## Fe2CoGe [F-43m]
PBEsol+SOC results
net magnetic moment: 1.25 μB per atom
measured: saturation moment per atom 1.35 μB (polycrystal, 5 K, SQUID magnetometry at 5 T)

## Hf3N5RbZr [R3m]
r2SCAN results
net magnetic moment: 0.00 μB per atom